DFT results

SnAuY [#186] was studied in SevenNet-0 (machine-learned potential), where its volume equals 24.1 Å³ per atom. In experiments on it, the volume is 22.87 Å³/atom (diffraction).
rock-salt NaF was studied in PBE+D3(BJ), where its volume equals 12.6 Å³ per atom. Measurements on it find a volume of 12.49 Å³/atom (341 K, diffraction).